DFT results

CaAu2Ge2 (I4/mmm) by r2SCAN → ΔE_hull 132 meV/atom, cohesive energy 3.70 eV atom⁻¹, electronic DOS g(EF) 0.47 per eV per atom, γ_band 5.55 mJ/(mol K²), density 9.24 g/cm^3, formation energy E_f calculated with spin–orbit coupling (SOC) -0.381 eV atom⁻¹; vs measured: density 9.58 g/cm³ (ThCr2Si2 type, X-ray density, X-ray diffraction)
NiCoTi4 (F-43m) by r2SCAN → ΔE_hull 21 meV/atom, cohesive energy 4.94 eV atom⁻¹, electronic DOS g(EF) 0.86 per eV per atom, γ_band 12.18 mJ/(mol K²), density 5.83 g/cm^3
Ga4Ru5Nb (P4/mmm) by r2SCAN → ΔE_hull 68 meV/atom, cohesive energy 5.31 eV atom⁻¹, electronic DOS g(EF) 0.57 per eV per atom, γ_band 13.3 mJ/(mol K²), density 10.4 g/cm^3
Y5CaTe6 (C2/m) by r2SCAN+rVV10 → ΔE_hull 35 meV/atom, cohesive energy 4.85 eV atom⁻¹, electronic DOS g(EF) 0.47 per eV per atom, γ_band 13.4 mJ/(mol K²), density 5.92 g/cm^3, formation energy E_f calculated with spin–orbit coupling (SOC) -1.591 eV atom⁻¹
ScMg2Al (Cmcm) by r2SCAN → ΔE_hull 41 meV/atom, cohesive energy 2.96 eV atom⁻¹, electronic DOS g(EF) 0.57 per eV per atom, γ_band 5.36 mJ/(mol K²), density 2.45 g/cm^3
LaIn2Bi2 (Cmcm) by r2SCAN+rVV10 → ΔE_hull 23 meV/atom, cohesive energy 3.44 eV atom⁻¹, electronic DOS g(EF) 0.40 per eV per atom, γ_band 4.75 mJ/(mol K²), density 8.85 g/cm^3, formation energy E_f calculated with spin–orbit coupling (SOC) -0.518 eV atom⁻¹
YCoGe (Pnma) by r2SCAN → ΔE_hull 26 meV/atom, cohesive energy 4.87 eV atom⁻¹, electronic DOS g(EF) 0.46 per eV per atom, γ_band 3.27 mJ/(mol K²), density 6.83 g/cm^3; vs measured: Sommerfeld coefficient 6.6 mJ/(mol K²) (below 10 K, from the specific heat, on a single crystal)
CuNiCoGe (F-43m) by r2SCAN → ΔE_hull 50 meV/atom, cohesive energy 4.37 eV atom⁻¹, electronic DOS g(EF) 0.32 per eV per atom, γ_band 2.96 mJ/(mol K²), density 9.20 g/cm^3
Cs3Co2Br8 (R-3m) by r2SCAN+U+rVV10 → ΔE_hull 66 meV/atom, electronic DOS g(EF) 0.62 per eV per atom, γ_band 19.0 mJ/(mol K²), density 4.12 g/cm^3
Y4In5S13 (Pbam) by r2SCAN → ΔE_hull 54 meV/atom, cohesive energy 4.49 eV atom⁻¹, electronic DOS g(EF) 0.15 per eV per atom, γ_band 7.9 mJ/(mol K²), density 4.56 g/cm^3
Ba2CoPtN (P4/mmm) by r2SCAN → ΔE_hull 81 meV/atom, cohesive energy 4.46 eV atom⁻¹, electronic DOS g(EF) 0.18 per eV per atom, γ_band 2.15 mJ/(mol K²), density 7.84 g/cm^3, formation energy E_f calculated with spin–orbit coupling (SOC) -0.576 eV atom⁻¹
PdIrNi2 (P4/mmm) by r2SCAN → ΔE_hull 55 meV/atom, cohesive energy 5.10 eV atom⁻¹, electronic DOS g(EF) 0.82 per eV per atom, γ_band 7.72 mJ/(mol K²), density 13.62 g/cm^3, formation energy E_f calculated with spin–orbit coupling (SOC) 0.030 eV atom⁻¹
AuPd14Fe (Amm2) by r2SCAN → ΔE_hull 35 meV/atom, cohesive energy 4.13 eV atom⁻¹, electronic DOS g(EF) 1.02 per eV per atom, γ_band 38.4 mJ/(mol K²), density 12.06 g/cm^3, formation energy E_f calculated with spin–orbit coupling (SOC) -0.040 eV atom⁻¹
BaMg3Ga (P21/m) by r2SCAN → ΔE_hull 40 meV/atom, cohesive energy 2.20 eV atom⁻¹, electronic DOS g(EF) 0.54 per eV per atom, γ_band 6.35 mJ/(mol K²), density 3.35 g/cm^3
ZrPuSr2N4 (P2/m) by r2SCAN → ΔE_hull 19 meV/atom, cohesive energy 5.39 eV atom⁻¹, electronic DOS g(EF) 0.01 per eV per atom, γ_band 0.16 mJ/(mol K²), density 7.58 g/cm^3, formation energy E_f calculated with spin–orbit coupling (SOC) -1.450 eV atom⁻¹
Cu14AuAl (Amm2) by r2SCAN → ΔE_hull 21 meV/atom, cohesive energy 3.89 eV atom⁻¹, electronic DOS g(EF) 0.29 per eV per atom, γ_band 11.0 mJ/(mol K²), density 9.59 g/cm^3, formation energy E_f calculated with spin–orbit coupling (SOC) -0.045 eV atom⁻¹
Ga2Rh3Y (P6/mmm) by r2SCAN → ΔE_hull 16 meV/atom, cohesive energy 5.19 eV atom⁻¹, electronic DOS g(EF) 0.51 per eV per atom, γ_band 7.14 mJ/(mol K²), density 8.83 g/cm^3
Pd2BaSi (Pmmn) by r2SCAN → ΔE_hull 8 meV/atom, cohesive energy 4.47 eV atom⁻¹, electronic DOS g(EF) 0.37 per eV per atom, γ_band 3.44 mJ/(mol K²), density 6.86 g/cm^3
Yb2SnTaO6 (C2/m) by r2SCAN → ΔE_hull 230 meV/atom, cohesive energy 6.04 eV atom⁻¹, electronic DOS g(EF) 1.07 per eV per atom, γ_band 25.1 mJ/(mol K²), density 8.60 g/cm^3, formation energy E_f calculated with spin–orbit coupling (SOC) -2.822 eV atom⁻¹
SrMg2InSn2 (P-3m1) by r2SCAN → ΔE_hull 84 meV/atom, cohesive energy 2.72 eV atom⁻¹, electronic DOS g(EF) 0.41 per eV per atom, γ_band 5.88 mJ/(mol K²), density 4.93 g/cm^3, formation energy E_f calculated with spin–orbit coupling (SOC) -0.365 eV atom⁻¹
Au2Cs5 (C2/c) by r2SCAN → ΔE_hull 29 meV/atom, cohesive energy 1.65 eV atom⁻¹, electronic DOS g(EF) 0.61 per eV per atom, γ_band 10.15 mJ/(mol K²), density 4.20 g/cm^3, formation energy E_f calculated with spin–orbit coupling (SOC) -0.161 eV atom⁻¹
Rh7Ir3 (C2/m) by r2SCAN → ΔE_hull 9 meV/atom, cohesive energy 5.96 eV atom⁻¹, electronic DOS g(EF) 1.13 per eV per atom, γ_band 26.5 mJ/(mol K²), density 15.55 g/cm^3, formation energy E_f calculated with spin–orbit coupling (SOC) -0.025 eV atom⁻¹
Al2Zn3Ag2 (C2/m) by r2SCAN → ΔE_hull 68 meV/atom, cohesive energy 2.45 eV atom⁻¹, electronic DOS g(EF) 0.30 per eV per atom, γ_band 4.97 mJ/(mol K²), density 6.94 g/cm^3
TaMnTe4 (P2/m) by r2SCAN+rVV10 → ΔE_hull 43 meV/atom, cohesive energy 4.01 eV atom⁻¹, electronic DOS g(EF) 0.38 per eV per atom, γ_band 5.34 mJ/(mol K²), density 7.39 g/cm^3, formation energy E_f calculated with spin–orbit coupling (SOC) -0.379 eV atom⁻¹